Simulation summary

| crystal | space group | case | functional | computed Eg [eV] | lab value |
|---|---|---|---|---|---|
| ZrCoRbS₃ | P2₁/m | - | HSE06 hybrid DFT | 1.05 | - |
| AlBN₂ | P4̄m2 | external pressure of 6 GPa | DFT (PBEsol) | 2.43 | - |
| RuFr₃H₇ | Fmm2 | - | r2SCAN meta-GGA | 2.42 | - |
| RuNbTe | R3̄m | - | HSE06 hybrid DFT | 0.00 | - |
| tetragonal IrV | - | +1% (100) biaxial strain, out-of-plane dimension fixed | HSE06 hybrid DFT | 0.00 | - |
| ordered ZrTiSi₀.₂₅Ge₀.₇₅ | I4mm | - | r2SCAN meta-GGA | 0.00 | - |
| tetradymite (Bi₂Te₂S) | - | shear strain of +4.5% between the [11̄00] and [0001] directions | rev-vdW-DF2 | 0.15 | unstrained Bi2Te2S (R-3m): band gap 0.22 eV (polycrystal, from the Seebeck coefficient against temperature) |
| Sc₃YSe₂ | C2/m | - | HSE06 hybrid DFT | 0.00 | - |
| water | C222₁ | - | HSE06 hybrid DFT | 6.89 | H2O (ice, P63/mmc): optical gap 7.4 eV (ultraviolet absorption edge) |
| MnTa₃P₆O₂₄ | P1 | - | HSE06 hybrid DFT | 3.04 | - |
| In₂AuSe | Cmc2₁ | - | HSE06 hybrid DFT | 0.00 | - |
| vanadyl arsenate | Pnma | - | GW (G₀W₀@r2SCAN) | 3.96 | - |
| LiCoCrO4 | C2/c | - | HSE06 hybrid DFT | 1.85 | - |
| ordered Hg₀.₂₅Cd₀.₇₅S₀.₇₅Te₀.₂₅ | P3m1 | - | TASK | 0.40 | - |
| YZr2Pt2Rh | I4mm | - | HSE06 hybrid DFT | 0.00 | - |
| ScAgTe₂ | P3m1 | - | HSE06 hybrid DFT | 1.23 | - |
| AlIn₂BN₄ | I4̄ | - | LAK | 2.09 | - |
| (1 0 1)-oriented Cu₂MoTi₃ surface | P4/mmm | t_film = 11.8 Å | DFT (PBEsol) | 0.00 | - |
| RbScSe₂O₆ | P6₃mc | - | optB88-vdW | 4.12 | optical gap 4.9 eV (298 K, UV-vis diffuse reflectance) |
| CdZnCsBO₃Cl₂ | R3 | external pressure of 0.5 GPa | PBEsol0 | 5.51 | - |
| SnIn₂MgO₆ | R3 | uniaxial strain ε = -0.5% along [11̄00] | HSE06 hybrid DFT | 3.47 | - |
| ZrGeO4 | Cmmm | - | DFT-LDA | 1.41 | - |
| Ca2NiAl4Ge2 | I4/mmm | - | r2SCAN meta-GGA | 0.00 | - |
| SrAs | P6̄2m | - | DD-RSH-CAM with spin-orbit coupling | 0.78 | - |
| Zr₈Cr₈Ag₇TlS₃₂ | Fmm2 | - | HSE06 hybrid DFT | 0.65 | - |
| C₁₆H₁₂Cl₃NO₄ | P1 | - | r2SCAN+rVV10 | 2.32 | - |
| ordered Pb₂SnTe₁.₅Se₁.₅ | C2/m | - | HSE06 hybrid DFT | 0.48 | - |
| Hf2Ta2S5Se3 | P3m1 | - | r2SCAN-L | 0.00 | - |
| Al₃ZnZr₃Ge₂ | P6̄2m | - | r2SCAN meta-GGA | 0.00 | - |
| Pt₂HfSe₄Te₂ | Cm | +2% (001) biaxial strain, out-of-plane dimension fixed | HSE06+D3(BJ) | 0.45 | - |
| Ba5YC6 | C2/m | at 3 GPa | DFT (PBEsol) | 0.00 | - |
| C17H12N2O | P-1 | - | HSE06 hybrid DFT | 2.64 | - |